We ran DFT (r2SCAN) on Fe2Ga3N5 (Cmc21) and found that its average volume per atom is 11 Å³/atom.
Measurements on PbSeO3 (P21/m) find a volume of 16.00 Å³/atom (diffraction). When lead(II) selenite (P4_1, tetragonal) is calculated with DFT (r2SCAN), the average volume per atom is 16 Å³/atom.
When LaNi3PtGa6 (Amm2, orthorhombic) is calculated with r2SCAN+rVV10, the average volume per atom is 15 Å³/atom.
When Ba2YWO6 (P42/m) is calculated with r2SCAN+U, the average volume per atom is 15 Å³/atom.